Compound & Space group & System & Functional & Remark & Result & observed \\
\hline
TlRb$_2$Cl$_5$ & I4mm, tetragonal & with the lattice vectors of Cs$_2$TlCl$_5$ & hybrid DFT (HSE06) & - & strong-absorption onset (α = 10 μm⁻¹) 4.253 eV; reflectivity R(λ = 589 nm) 5.915 %; 589 nm refractive index 1.643; extinction coefficient k at 589 nm 0.000; 193 nm refractive index 1.770; extinction coefficient k at 193 nm 0.985 & - \\
Sn2TaNbO7 & Cm & +1% uniaxial strain along [001] & DFT (r2SCAN) & - & lowest optical-branch frequency at the BZ center (negative for an imaginary mode) 58.04 cm^-1; mean electronic dielectric constant ε$_∞$ 5.644; static refractive index n(0) averaged over directions 2.376 & - \\
ZrAg$_2$Sr$_2$S$_5$ & C2/m, monoclinic & n-type conduction & HSE06+SOC & - & thermopower at 600 K for a doping level of 1e+18 cm⁻³ -567 μV/K; thermopower at 600 K for a doping level of 1e+19 cm⁻³ -370 μV/K; thermopower at 600 K for a doping level of 1e+20 cm⁻³ -182 μV/K; thermopower at 600 K for a doping level of 1e+21 cm⁻³ -41 μV/K & - \\
Zn$_2$NiZr & Cmcm, orthorhombic & - & DFT (r2SCAN) & - & absorption cross section per particle volume (C$_{abs}$/V) for a small sphere immersed in water, 400 to 700 nm 15 μm²/μm³; absorption cross section per particle volume (C$_{abs}$/V) for a small sphere immersed in water, 700 to 1350 nm 5.4 μm²/μm³ & - \\
calcite-type indium orthoborate & - & - & r2SCAN, at 300 K with vibrations & - & mean atomic volume at T = 300 K (r²SCAN, lattice vibrations included) 10.59 Å³ per atom & volume = 10.36 Å³/atom (296 K, diffraction) \\
Cr$_3$GeP & Cmcm, orthorhombic & - & DFT (r2SCAN) & doubtful: it includes the strain energy of another functional's geometry & enthalpy of formation 0.2 eV per atom & - \\
Bi3MoO7 & C2 & - & r2SCAN+U & has imaginary modes; without LO-TO splitting & ω$_{max}$(Γ) 774 cm^-1 & - \\
Ga$_2$In$_2$S$_3$Se & P3m1, trigonal & - & DFT (LDA) & - & lowest optical-branch frequency at the BZ center (negative for an imaginary mode) 18.66 cm^-1 & - \\
GaIn$_2$Se$_3$ & C2/m, monoclinic & Hg$_{\mathrm{In}}$ defect (next to 1 In and 3 Se), substitution level 1/12 & rVV10 & - & substitution energy E$_{sub}$ 1.2 eV & - \\
manganese selenite & Pnma, orthorhombic & - & r2SCAN+U & - & minimum selenium–oxygen bond distance d$_{min}$ 1.72 Å; minimum manganese–oxygen bond distance d$_{min}$ 2.17 Å & - \\
AgTiB & Cmcm, orthorhombic & - & hybrid DFT (HSE06) & - & average DOS within approximately ±0.2 eV of the Fermi level 0.309 states/eV per atom & - \\
MgZn2-type Na$_2$K(10$\bar{1}$0) slab & - & t$_{film}$ = 6.3 Å & DFT (r2SCAN) & - & mean nearest-neighbour distance 3.897 Å; film thickness measured between the outermost atomic centers 4.346 Å; shortest nearest-neighbor distance 3.654 Å & - \\
NbBiBa$_2$O$_6$ & R$\bar{3}$, rhombohedral & - & r2SCANh & - & V/N 16 Å³ per atom & - \\
Cs3GaTe3 & C2/m & - & r2SCAN+rVV10 & - & m$_e$* at 21° from [101] 0.42 m_0; electron effective mass m$_e$* along the b direction 0.94 m_0; m$_e$* at 14° from [10$\bar{1}$] 5.8 m_0 & - \\
PbUSn2S6 & R3 & - & r2SCAN+rVV10 shifted to the HSE06 gap & - & long-wavelength index of refraction 3.27; optical dielectric constant 10.7; 589 nm refractive index 4.02; long-wavelength Δn 0.291; optical birefringence at 589 nm 0.696; direct optical absorption onset E$_{onset}$ at 1 μm⁻¹ 1.54 eV & - \\
Y2TeSe2 & Immm & Te vacancy, in the growth that favours it most & r2SCAN+rVV10 with HSE06 band edges & further charges may be stable & E$_{form}$ (E$_F$ at midgap) 1.55 eV & - \\
alpha-quartz silicon dioxide & - & Na$_{\mathrm{i}}$-Zr$_{\mathrm{Si}}$ complex & DFT (r2SCAN) & the host may rearrange around Zr_Si–Na_i(-1); the host may rearrange around Na_i(-1) & complex binding energy for Zr$_{\mathrm{Si}}^{×}$ + Na$_{\mathrm{i}}$′ -> (Zr$_{\mathrm{Si}}$–Na$_{\mathrm{i}}$)′ (> 0 is attractive) 1.08 eV & - \\
Ga$_3$Hg$_2$Ni$_4$ & I4/mmm, tetragonal & - & DFT (r2SCAN) & - & enthalpy of formation -0.2 eV per atom & - \\
Pt3Cu3Zn2 & Pmmm & - & DFT (r2SCAN) & metallic, and in good metals electrons carry most of the heat & ratio of bulk to shear moduli (K/G) 2.86; v$_l$ 4.46 km s⁻¹; transverse wave speed c$_T$ 2.18 km s⁻¹; Debye sound velocity v$_D$ 2.45 km s⁻¹; T$_{Debye}$ 307 K; glass limit of κ$_{lat}$ 0.87 W m-1 K-1 & - \\
CdV$_2$C & P$\bar{3}$m1, trigonal & - & DFT (r2SCAN) & - & enthalpy of formation -0.4 eV per atom & - \\
ZnAg$_2$F$_6$ & P2$_1$/c, monoclinic & - & DFT (r2SCAN) & - & stiffness coefficient c$_{44}$ 15.3 GPa; stiffness coefficient c$_{55}$ 21.9 GPa; stiffness coefficient c$_{66}$ 18.4 GPa; stiffness coefficient c$_{15}$ -24.6 GPa; stiffness coefficient c$_{25}$ -4.0 GPa; stiffness coefficient c$_{35}$ -14.2 GPa & - \\
SnGa$_4$Ag$_5$ & C2/m, monoclinic & - & DFT (r2SCAN) & - & (ρλ)_max (worst transport axis) 17.2 ×10⁻¹⁶ Ω m² & - \\
MoPt$_2$Si$_3$ contact on diamond (111) & - & - & DFT (r2SCAN) & - & specific interfacial energy 3.32 J/m^2 & - \\
Sr2Rh3PtGa4 & P-4m2 & - & DFT (r2SCAN) & - & K$_0$ 108 GPa & - \\